The ionization energy is 8.61 eV for antimony, 9.01 eV for tellurium, 10.45 eV for iodine, 12.13 eV for xenon, 3.89 eV for cesium, 5.21 eV for barium, 5.58 eV for lanthanum, 5.54 eV for cerium, 5.47 eV for praseodymium and 5.53 eV for neodymium.